At the r²SCAN level, Ti5HfN6 (P-3m1, #164) shows a volume per atom of 9.9 Å³ per atom.

At the LAK level, TaPt2Ag (I4/mmm, #139) shows a volume per atom of 16.6 Å³ per atom.

According to PET-MAD-S 1.6 (machine-learned potential), InGa2P3 (I-4m2) (at 8 GPa) has a volume per atom of 20.1 Å³ per atom.

According to SevenNet-0 (machine-learned potential), PbGe3S4 (Pmmm, #47) has a volume per atom of 21.9 Å³ per atom.

At the r²SCAN level, CdSnSTe (I-4m2, #119) shows a volume per atom of 26.3 Å³ per atom.

According to optB86b-vdW, anatase TiO2 has a volume per atom of 11.4 Å³ per atom. When it is measured, the volume is 11.36 Å³/atom (diffraction).

According to MS1, Pt7In (Fm-3m, #225) has a volume per atom of 15.2 Å³ per atom.

According to r²SCAN, Ca2RhSnGe (C2/m, #12) has a volume per atom of 23.4 Å³ per atom.

At the r²SCAN level, Zr2N (P-3m1, #164) shows a volume per atom of 16.4 Å³ per atom.

According to r²SCAN+U, Cu3CoRh2O6 (P-3m1, #164) has a volume per atom of 11.1 Å³ per atom.

According to LDA, Ag3SbO4 (R3c, #161) (remark: doubtful) has a volume per atom of 14.5 Å³ per atom.

According to r²SCAN+rVV10, GeS2 (Ibam, #72) has a volume per atom of 25.7 Å³ per atom. Experimentally, GeS2 (I-42d) has a volume of 22.88 Å³/atom (diffraction).

At the r²SCAN level, NbCo3Al2 (P4/mmm, #123) (at 10 gigapascals) shows a volume per atom of 11.6 Å³ per atom.

At the r²SCAN+U+rVV10 level, TlBiNiCl6 (P312, #149) shows a volume per atom of 29.2 Å³ per atom.

At the r²SCAN+rVV10 level, OsCl3 (R-3m) shows a volume per atom of 24.5 Å³ per atom.

At the SCAN+rVV10 level, Ir2Rh3Ag (P3m1, #156) shows a volume per atom of 14.0 Å³ per atom.